{"compound": "Al(SO4)F", "space_group": "P-1", "system": "(110) surface", "method": "r2SCAN", "surface ionisation energy [eV]": 9.29}
{"compound": "orthorhombic Mg2FeCuGa4", "space_group": "Amm2", "method": "r2SCAN", "magnetization M [μB/atom]": 0.00}
{"compound": "orthorhombic NH4LiBeF4", "space_group": "Pna21", "method": "r2SCAN", "Froehlich coupling parameter of the electron polaron": 4.88, "polaron binding energy for electrons [meV]": 293, "polaronic electron mass [m₀]": 2.4, "effective longitudinal optical phonon frequency [meV]": 56}
{"compound": "tetragonal LiSmMo2O8", "space_group": "I-4", "method": "HSE06", "remark": "4f levels left out", "computed band gap [eV]": 4.91}
{"compound": "orthorhombic Ca8Pt2Au3", "space_group": "Cmmm", "method": "r2SCAN", "volume [Å^3/atom]": 27.2}
{"compound": "monoclinic Tl2Cu2MnTe4", "space_group": "C2/m", "method": "r2SCAN+rVV10", "thallium 6s occupation number per atom": 1.9, "band center ε_6s − E_F of occupied Tl states [eV]": -5.16, "thallium 6p occupation number per atom": 1.2, "copper 3d occupation number per atom": 9.8, "band center ε_3d − E_F of occupied Cu states [eV]": -2.64, "manganese 3d occupation number per atom": 5.4}
{"compound": "2H-WS2", "system": "S_{W}, in the growth that favours it most", "method": "r2SCAN+rVV10 with HSE06 band edges", "formation energy at the VBM for charge state +2 [eV]": 4.07, "formation energy at the VBM for charge state +1 [eV]": 3.69, "formation energy at the VBM for charge state 0 [eV]": 3.39, "formation energy at the VBM for charge state -1 [eV]": 4.26, "formation energy at the VBM for charge state -2 [eV]": 5.81}
{"compound": "cubic KTaO3", "space_group": "Pm-3m", "system": "+2% uniaxial strain along [111]", "method": "r2SCAN", "remark": "without LO-TO splitting", "highest Γ-point phonon frequency [cm⁻¹]": 535, "lab value": "unstrained KTaO3 (Pm-3m): highest zone-centre phonon = 543 cm⁻¹ (powder, 300 K, infrared reflectivity)"}
{"compound": "In5Al3As8", "space_group": "Cm", "method": "PBEsol", "lowest ω_opt(Γ) (< 0 if imaginary) [cm⁻¹]": 37.13}
{"compound": "cubic Ta6RhSb", "space_group": "Pm-3", "method": "r2SCAN", "antimony 5p occupation number per atom": 3.4, "band center ε_5p − E_F of occupied Sb states [eV]": -5.07}
{"compound": "cubic NbN (100) grown on CsCl-type PrHg (100)", "method": "r2SCAN+rVV10", "work of separation W_sep [J m⁻²]": 1.99, "closest atomic contact across the interface [Å]": 2.48, "ΔΦ (NbN relative to PrHg) [eV]": 0.18}
{"compound": "monoclinic ScZr2", "space_group": "C2/c", "method": "r2SCAN", "scandium 3d occupation number per atom": 1.8, "band center ε_3d − E_F of occupied Sc states [eV]": -1.10, "zirconium 4d occupation number per atom": 3.2, "band center ε_4d − E_F of occupied Zr states [eV]": -1.23}
{"compound": "orthorhombic ZrSi (001) grown on pyrochlore Lu2Sn2O7 (110)", "method": "r2SCAN+rVV10", "remark": "this method failed a lab check: work of separation", "work of separation W_sep [J m⁻²]": 2.07}
{"compound": "WC-type RuB", "method": "r2SCAN", "λ at the reflectance dip [nm]": 410, "reflectance at the local minimum of the reflection spectrum [%]": 40}
{"compound": "monoclinic ZnMnAs2O7", "space_group": "P21/c", "method": "r2SCAN+U", "magnetization M [μB/atom]": 0.00}
{"compound": "orthorhombic Rh2Si", "space_group": "Pnma", "method": "r2SCAN", "bulk elastic modulus [GPa]": 242}
{"compound": "tetragonal CuCo2Sn", "space_group": "P4/mmm", "method": "PBEsol", "volume [Å^3/atom]": 12.6}
{"compound": "monoclinic C2H8I2N4S2", "space_group": "C2/c", "method": "r2SCAN+rVV10", "elastic stiffness C44 [GPa]": 11.8, "elastic stiffness C55 [GPa]": 8.5, "elastic stiffness C66 [GPa]": 6.3, "elastic stiffness C15 [GPa]": -0.2, "elastic stiffness C25 [GPa]": 3.5, "elastic stiffness C35 [GPa]": 6.2}
{"compound": "monoclinic CsRb2PuBr6", "space_group": "P21/c", "method": "r2SCAN+U", "formation enthalpy [eV atom⁻¹]": -2.03}
{"compound": "monoclinic Mg2SnTe2Se2", "space_group": "P2", "system": "at 6 GPa", "method": "PET-OMat-S (machine-learned potential)", "remark": "without LO-TO splitting", "highest Γ-point phonon frequency [cm⁻¹]": 337}
{"compound": "ZnTaO3F", "space_group": "P-1", "system": "O vacancy, site 2i at 0.24 0.31 0.5, in the growth that favours it most", "method": "r2SCAN with HSE06 band edges", "remark": "further charges may be stable", "formation energy at the VBM for charge state +2 [eV]": -5.97, "formation energy at the VBM for charge state +1 [eV]": -1.44, "formation energy at the VBM for charge state 0 [eV]": 2.24, "formation energy at the VBM for charge state -1 [eV]": 7.06, "formation energy at the VBM for charge state -2 [eV]": 13.11}
{"compound": "Sc2W4Al3C3", "space_group": "C2/c", "method": "r2SCAN", "N(E_F) including spin-orbit coupling [per eV per atom]": 0.52, "cohesive energy with SOC [eV atom⁻¹]": 6.38}
{"compound": "SrNi2V2O8", "space_group": "R-3", "method": "r2SCAN+U", "root-mean-square displacement of oxygen along the c axis at 298 K [Å]": 0.097, "298 K rms displacement ⟨u_⊥c²⟩^(1/2) of oxygen atoms [Å]": 0.095}
{"compound": "ZrIrPdAl", "space_group": "F-43m", "system": "neutral Al vacancy, 32-atom cell, from the pure elements", "method": "PBEsol", "energy of formation [eV]": 2.71}
{"compound": "β-SnS", "system": "conduction electrons", "method": "HSE06 + spin-orbit coupling", "Seebeck coefficient (1e+18 cm⁻³ doping, 300 K) [μV/K]": -360, "Seebeck coefficient (1e+19 cm⁻³ doping, 300 K) [μV/K]": -173, "Seebeck coefficient (1e+20 cm⁻³ doping, 300 K) [μV/K]": -49}
{"compound": "orthorhombic ordered Mg0.5Cd0.5B2", "space_group": "Pmmm", "method": "r2SCAN", "electronic density of states near the Fermi level (within about 0.4 eV) [states/eV per atom]": 0.194, "mixing enthalpy with respect to P6/mmm MgB2 and P6/mmm CdB2 [meV per atom]": 13.67}
{"compound": "K8Sb2Te", "space_group": "Immm", "method": "r2SCAN+rVV10", "computed band gap [eV]": 1.02}
{"compound": "trigonal Zn5Te4Se", "space_group": "P3m1", "method": "r2SCAN+rVV10 and r2SCAN", "ν of the strongest IR band [cm⁻¹]": 188, "band strength A of the most intense IR absorption [km/mol]": 510, "total infrared absorption intensity [km/mol]": 1395, "ω_LO,max [cm⁻¹]": 232}
{"compound": "MnFe3O5", "space_group": "Cmcm", "system": "double counting: fixed, bands: pbesol, kelvin: 600", "method": "PBEsol+DMFT at 600 K with a fixed double counting", "spectral weight on magnetic ions normalised to the total at the poorer edge of the DMFT energy gap, assigned 0 if there is no gap or a broad band sets it [%]": 0.00}
{"compound": "rhombohedral CdAl4As4S", "space_group": "R3m", "system": "-0.75% biaxial strain in the (0001) plane", "method": "r2SCAN", "remark": "without LO-TO splitting", "highest Γ-point phonon frequency [cm⁻¹]": 461}
{"compound": "tetragonal RbCuO", "space_group": "I4/mmm", "system": "(001) slab, top layer RbCuO, then RbCuO", "method": "r2SCAN", "energy of occupied surface states above the valence band maximum [eV]": 0.38, "isotropic part of the surface stress tensor (positive for tension) [N/m]": 0.3}
{"compound": "scheelite-type CaMoO4", "system": "+2.25% shear strain between [110] and [001]", "method": "PBEsol", "average electron effective mass [m₀]": 2.68}